DFT results

B20 FeGe by r2SCAN (remark: without LO-TO splitting) → maximum zone-center phonon frequency (no LO-TO splitting) 285 1/cm [expt.: highest zone-centre phonon = 290 cm⁻¹ (cubic B20, single crystal, far-infrared reflectivity)]
SnCd₂SiN₄ (#82) by PET-OMAD-S (machine-learned potential) → frequency of the lowest Γ-point optical mode (negative values denote imaginary frequencies) 108.3 1/cm
MnAgCsBr₄ (#11) by r2SCAN+U+rVV10 → energy above hull (E_hull) 66 meV/atom, density ρ 4.54 g cm⁻³
GeSi₆C₇ (#160) by r2SCAN → frequency of the lowest Γ-point optical mode (negative values denote imaginary frequencies) 109.7 1/cm, direction-averaged lattice contribution to the thermal conductivity at 300 K 222.0 W/m-K, in-plane (⊥ c) lattice thermal conductivity at 300 K 279.0 W/m-K, c-axis lattice thermal conductivity at 300 K 107.9 W/m-K, directionally averaged lattice thermal conductivity at 300 K without isotope scattering 278.9 W/m-K
GaSe2 (P1), Cl on Se's site, site 1a at 0.5 0.89 0.24 by r2SCAN+rVV10 with HSE06 band edges → (+1/-1) transition level above the valence band 0.80 eV, (+1/-1) transition level below the conduction band 0.80 eV
AlIn₃AsSb₃ (#6) by SOGGA → frequency of the lowest Γ-point optical mode (negative values denote imaginary frequencies) 25.52 1/cm
TiAl₄O₈ (#12), Nb dopant on a Ti site (Nb_Ti) by r2SCAN with HSE06 band edges (remark: further charges may be stable) → number of unpaired electrons (q = +1) 0.00, number of unpaired electrons (q = 0) 1
Na2TaNbSe4 (P-6m2) by r2SCAN → electron effective mass in the ab plane 0.77 m_0, me*[001] 0.41 m_0
C₁₀H₁₂P₂ (#2) by MS-PBEl (remark: doubtful: it includes the strain energy of another functional's geometry) → formation enthalpy -0.04 eV per atom
SnCuPd₂ (#139), (010) plane strained biaxially by -4.5% by r2SCAN (remark: without LO-TO splitting) → maximum zone-center phonon frequency (no LO-TO splitting) 214 1/cm
Ca₃Si₂P₄ (#14) by r2SCAN + SOC (remark: The undoped crystal's own electrons and holes change the coefficient by 10 μV/K or more up to 10¹⁸ per cm³ at 900 K, and the second set's often at heavier doping and lower temperature too. Those values hang on the gap, and on giving electrons and holes the same relaxation time. r2SCAN usually makes a gap too narrow. HSE06 gives these bands a gap of 1.52 eV) → carrier concentration n = p in the undoped material at 600 K 1.3e+15 cm⁻³, carrier concentration n = p in the undoped material at 900 K 1e+17 cm⁻³
Al₅Mo (#15), Y dopant on a Mo site (Y_Mo), 1 out of 6 by r2SCAN-L (remark: doubtful: it includes the strain energy of another functional's geometry) → energy of substitution 1.59 eV